Simulation summary

Task: estimate the PBEsol result for 2H-SiC ((0001) in-plane biaxial strain of +3%).
Answer: lowest optical-branch frequency at the BZ center (negative for an imaginary mode) 254.0 cm⁻¹, mean high-frequency relative permittivity 7.252, static refractive index n(0) averaged over directions 2.693 and optical birefringence (extraordinary minus ordinary) 0.021
When unstrained SiC (2H, P63mc) is measured, the refractive index is 2.6686 (at 500 nm). When unstrained SiC (6-layer polytype, P63mc) is measured, the size of the birefringence is 0.043 (at 589 nm, Thibault's sodium-light value). When unstrained SiC (P63mc) is measured, the electronic permittivity is 6.51 (in the basal plane, long-wavelength limit of Cauchy fit to measured indices).

Task: estimate the PBEsol result for Al2PSb (P3m1) ((0001) in-plane biaxial strain of -4.5%).
Answer: lowest optical-branch frequency at the BZ center (negative for an imaginary mode) 57.04 cm⁻¹

Task: estimate the PBE result for TaVN2 (P-6m2).
Answer: lowest optical-branch frequency at the BZ center (negative for an imaginary mode) 218.3 cm⁻¹

Task: estimate the PBEsol result for alpha-AlF3 (R-3c) ((0001) in-plane biaxial strain of +1.5%).
Answer: lowest optical-branch frequency at the BZ center (negative for an imaginary mode) 71.88 cm⁻¹, directionally averaged lattice thermal conductivity κ_L at 300 K 16.23 W/m·K, lattice thermal conductivity perpendicular to the c axis at 300 K 15.24 W/m·K, lattice thermal conductivity in the c direction at 300 K 18.21 W/m·K and mean phonon thermal conductivity κ_ph at 300 K, excluding phonon-isotope scattering 16.23 W/m·K
Experimentally, AlF3 (phase not stated) has a thermal conductivity of 0.31 W/(m K) (cross-plane, 0.194-0.544 um film on sapphire).

Task: estimate the SevenNet-l3i5 (machine-learned potential) result for WGeSi (I4mm).
Answer: lowest optical-branch frequency at the BZ center (negative for an imaginary mode) 157.1 cm⁻¹

Task: estimate the PBEsol result for Al3PAs2 (P3m1) ((10-10) in-plane biaxial strain of -2%).
Answer: lowest optical-branch frequency at the BZ center (negative for an imaginary mode) 60.18 cm⁻¹, directionally averaged lattice thermal conductivity κ_L at 300 K 44.92 W/m·K, lattice thermal conductivity perpendicular to the c axis at 300 K 49.60 W/m·K, lattice thermal conductivity in the c direction at 300 K 35.58 W/m·K and mean phonon thermal conductivity κ_ph at 300 K, excluding phonon-isotope scattering 44.92 W/m·K

Q: What does PBEsol+U give for ZnSiN2 (P3m1)?
A: The lowest optical-branch frequency at the BZ center (negative for an imaginary mode) is 170.2 cm⁻¹.

Q: What does PBE give for InScN2 (R3m)?
A: The lowest optical-branch frequency at the BZ center (negative for an imaginary mode) is 107.9 cm⁻¹.

Task: estimate the PET-MAD-S 1.6 (machine-learned potential) result for L12 ScPt3 ([001] axis strained uniaxially by +3%).
Answer: lowest optical-branch frequency at the BZ center (negative for an imaginary mode) 109.8 cm⁻¹

Q: What does PBEsol give for zinc-blende InP (F-43m) (+2% biaxial strain in the (111) plane)?
A: The lowest optical-branch frequency at the BZ center (negative for an imaginary mode) is 281.5 cm⁻¹, the directionally averaged lattice thermal conductivity κ_L at 300 K is 59.06 W/m·K, the lattice thermal conductivity perpendicular to the c axis at 300 K is 58.38 W/m·K, the lattice thermal conductivity in the c direction at 300 K is 60.44 W/m·K and the mean phonon thermal conductivity κ_ph at 300 K, excluding phonon-isotope scattering is 59.57 W/m·K.
Experiment gives InP (F-43m) a thermal conductivity of 0.68 W/(cm K) (300 K, n-type). Experiment gives unstrained InP (cubic, F-43m) a thermal conductivity of 68 W/(m K) (300 K). Experiment gives unstrained InP (zincblende, F-43m) a thermal conductivity of 0.7 W/(cm K) (300 K).

Task: estimate the PBEsol result for half-Heusler TaRuSb (with the lattice vectors of ZrRuSb).
Answer: lowest optical-branch frequency at the BZ center (negative for an imaginary mode) 139.4 cm⁻¹

Task: estimate the PET-MAD-S 1.6+D3(BJ) (machine-learned potential) result for HfZr2S6 (P-3m1).
Answer: lowest optical-branch frequency at the BZ center (negative for an imaginary mode) 22.05 cm⁻¹

Task: estimate the rigid-ion Morse (force field) result for alpha-LiAlO2 (R-3m).
Answer: lowest optical-branch frequency at the BZ center (negative for an imaginary mode) 298.1 cm⁻¹

Q: What does LDA give for MgZn2Se3 (I-4m2)?
A: The lowest optical-branch frequency at the BZ center (negative for an imaginary mode) is 62.37 cm⁻¹.

Task: estimate the PBEsol result for otavite (CdCO3).
Answer: lowest optical-branch frequency at the BZ center (negative for an imaginary mode) 90.16 cm⁻¹, lattice thermal conductivity perpendicular to the c axis at 300 K 4.461 W/m·K and lattice thermal conductivity in the c direction at 300 K 4.047 W/m·K

Q: What does PBEsol give for Al2NP (Pmc21)?
A: The lowest optical-branch frequency at the BZ center (negative for an imaginary mode) is 130.2 cm⁻¹.

Q: What does PET-OMat-S (machine-learned potential) give for AuPd2In (P3m1)?
A: The lowest optical-branch frequency at the BZ center (negative for an imaginary mode) is 49.33 cm⁻¹.

Task: estimate the PBE+D3(BJ) result for BaAlGeH (P3m1) (external pressure of 2 GPa).
Answer: lowest optical-branch frequency at the BZ center (negative for an imaginary mode) 118.2 cm⁻¹

Task: estimate the WC result for wurtzite ZnO (P63mc) (+2.25% strain along [0001], no Poisson relaxation).
Answer: lowest optical-branch frequency at the BZ center (negative for an imaginary mode) 85.01 cm⁻¹

Q: What does PBEsol give for wurtzite CdS (external pressure of 2 GPa)?
A: The lowest optical-branch frequency at the BZ center (negative for an imaginary mode) is 36.92 cm⁻¹, the directionally averaged lattice thermal conductivity κ_L at 300 K is 10.81 W/m·K, the lattice thermal conductivity perpendicular to the c axis at 300 K is 10.53 W/m·K, the lattice thermal conductivity in the c direction at 300 K is 11.39 W/m·K and the mean phonon thermal conductivity κ_ph at 300 K, excluding phonon-isotope scattering is 11.31 W/m·K.
Experimentally, CdS (P63mc) at ambient pressure has a thermal conductivity of 20 W/(m K) (300 K). Experimentally, CdS (greenockite, P63mc) at ambient pressure has a thermal conductivity of 14 W/(m K) (in the basal plane). Experimentally, CdS (wurtzite, P63mc) at ambient pressure has a thermal conductivity of 0.2 W/(cm K) (along c).

Task: estimate the MACE-MPA-0 (machine-learned potential) result for TiWGe2Si2 (C2).
Answer: lowest optical-branch frequency at the BZ center (negative for an imaginary mode) 107.5 cm⁻¹

Q: What does PBEsol give for In2NSb (P-4m2)?
A: The lowest optical-branch frequency at the BZ center (negative for an imaginary mode) is 53.46 cm⁻¹.

Task: estimate the PET-OMat-S (machine-learned potential) result for SrSnGe (P-6m2).
Answer: lowest optical-branch frequency at the BZ center (negative for an imaginary mode) -38.96 cm⁻¹

Task: estimate the r2SCAN result for TaWTiRu (F-43m).
Answer: lowest optical-branch frequency at the BZ center (negative for an imaginary mode) 158.9 cm⁻¹, electron-phonon mass enhancement parameter λ 0.262 and electron mean free path λ (300 K) 12.97 nm